Formula; Space group; Case; Method; Remark; Result; experiment
AuF2; No. 64; -; r2SCAN+D3(BJ); -; volume 15.2 Å^3/atom; -
C5H5FBrN; No. 11; under an applied pressure of 3 GPa; HSE06+D3; -; volume 10.4 Å^3/atom; -
ZnScInTe3; Cmcm; -; r2SCAN+rVV10; -; "Zn 3d PDOS per atom integrated over occupied states 10; DOS-weighted average of E − E_VBM over occupied Zn 3d states -7.57 eV; Sc 3d PDOS per atom integrated over occupied states 1.7; DOS-weighted average of E − E_VBM over occupied Sc 3d states -2.55 eV; In 5s PDOS per atom integrated over occupied states 1.9; DOS-weighted average of E − E_VBM over occupied In 5s states -3.67 eV"; -
CsAu2PSe4; No. 23; -; HSE06; -; "computed direct band gap 2.04 eV; computed band gap in the presence of spin-orbit coupling 1.94 eV; computed smallest direct gap including spin–orbit coupling (SOC) 1.97 eV"; -
ScNiAl2; No. 63; +2.4% strain applied along the [100] axis; PET-OMAD-S (machine-learned potential); -; volume 15.7 Å^3/atom; -
TaCr4Al3; No. 123; -; PBEsol; -; ΔH_f 0.03 eV/atom; -
Sr2Pt3AuAl4; P-4m2; -; r2SCAN; -; worst-axis resistivity scaling figure of merit ρ_0 × λ 27.7 ×10⁻¹⁶ Ω m²; -
ordered ZnTe0.75Se0.25; No. 215; -; r2SCAN+rVV10; -; "mean α_L (100 K) 4.9 ppm/K; mean α_L (200 K) 7.6 ppm/K; mean α_L (300 K) 8.3 ppm/K; mean α_L (400 K) 8.5 ppm/K; mean α_L (500 K) 8.7 ppm/K; mean α_L (700 K) 8.8 ppm/K"; -
ordered BaMg0.25Zn0.75; No. 123; -; r2SCAN; -; "unscreened Drude ħω_p 4.15 eV; lowest principal unscreened plasma frequency 3.96 eV; lowest plasmon energy 8.13 eV; Q_LSP (−ε′/ε″) at 633 nm 0.10; solar energy absorption of an opaque layer 38 %; VLT (10 nm film) 33 %"; -
LaAcNpN4; No. 107; -; r2SCAN; -; "E above hull 38 meV atom⁻¹; cohesion energy 5.93 eV/atom; mass density 9.30 g cm⁻³; formation energy E_f calculated with spin–orbit coupling (SOC) -1.543 eV/atom"; -
BaZn(SO4)2; No. 147; -; r2SCAN; -; "electron Fröhlich coupling constant 3.37; binding energy of the electron polaron 158 meV; polaron mass for electrons 1.1 mₑ; Fröhlich electron-phonon coupling parameter for holes 7.25; effective LO phonon energy ħω_LO 45 meV"; -
SrZnSbF; No. 129; free holes; r2SCAN + spin-orbit coupling; The undoped crystal's own electrons and holes change the coefficient by 10 μV/K or more up to 10¹⁹ per cm³ at 300 K, up to 10²⁰ at 600 K and up to 10²⁰ at 900 K, and the second set's often at heavier doping and lower temperature too. Those values, of which some even have their sign reversed, hang on the gap, and on giving electrons and holes the same relaxation time. r2SCAN usually makes a gap too narrow. HSE06 gives these bands a gap of 0.35 eV; "thermopower at 300 K for a doping level of 1e+18 cm⁻³ -41 uV/K; thermopower at 300 K for a doping level of 1e+19 cm⁻³ 3 uV/K; thermopower at 300 K for a doping level of 1e+20 cm⁻³ 92 uV/K; thermopower at 300 K for a doping level of 1e+21 cm⁻³ 42 uV/K"; -
KAgCd2Cl6; No. 15; -; r2SCAN+rVV10; -; "closest Cd–Cl contact distance 2.45 angstrom; closest Ag–Cl contact distance 2.47 angstrom; closest K–Cl contact distance 3.02 angstrom"; -
W5Si; No. 123; -; r2SCAN; -; volume 15.3 Å^3/atom; -
NdTa2N4; No. 63; -; r2SCAN; -; "mass density 10.94 g cm⁻³; decomposition energy (negative if stable) -33 meV atom⁻¹; D(E_F) 0.18 per eV per atom"; -
BaPd2In; Pnma; -; LDA; -; computed energy gap 0.00 eV; -
Zn2FeV3O11; P-1; -; r2SCAN+U; -; "E above hull 4 meV atom⁻¹; mass density 4.14 g cm⁻³"; -
Sc3NiIr2Sn3; P-62m; -; r2SCAN; metallic, and in good metals electrons carry most of the heat; "B/G ratio 1.90; speed of longitudinal sound waves 4.93 km/s; transverse elastic wave velocity v_t 2.74 km/s; Debye sound velocity v_D 3.05 km/s; Debye temperature θ_D 346 K; lower limit of lattice thermal conductivity 0.84 W m⁻¹ K⁻¹"; -
wurtzstannite Cu2HgGeS4; -; (010)-plane biaxial strain: +2.25%; HSE06; -; volume 20.7 Å^3/atom; unstrained Cu2HgGeS4 (I-42m): volume 19.84 Å³/atom (diffraction)
PdBr3; No. 12; free-standing 2D crystal, thickness 1 layer; r2SCAN+D3(BJ); -; cleaving energy 0.32 J/m^2; -
MoCrIr6; No. 123; -; r2SCAN; -; "net magnetization 0.23 T; DOS spin polarization at E_F 43 %"; -
Sn2Te5; No. 12; hydrogen interstitial defect; the study of a defect (r2SCAN+rVV10, against HSE06's band edges); -; defect formation energy at mid-gap under the most favorable growth conditions 1.56 eV; -
Mg3Pt2In; No. 65; -; r2SCAN; -; "unscreened Drude ħω_p 6.08 eV; lowest principal unscreened plasma frequency 5.80 eV; lowest plasmon energy 12.92 eV; Q_LSP (−ε′/ε″) at 633 nm 0.81; solar energy absorption of an opaque layer 29 %; VLT (10 nm film) 30 %"; -
La3BiNTe; No. 11; -; r2SCAN+rVV10; -; density of states at the Fermi level with spin-orbit coupling 0.48 per eV per atom; -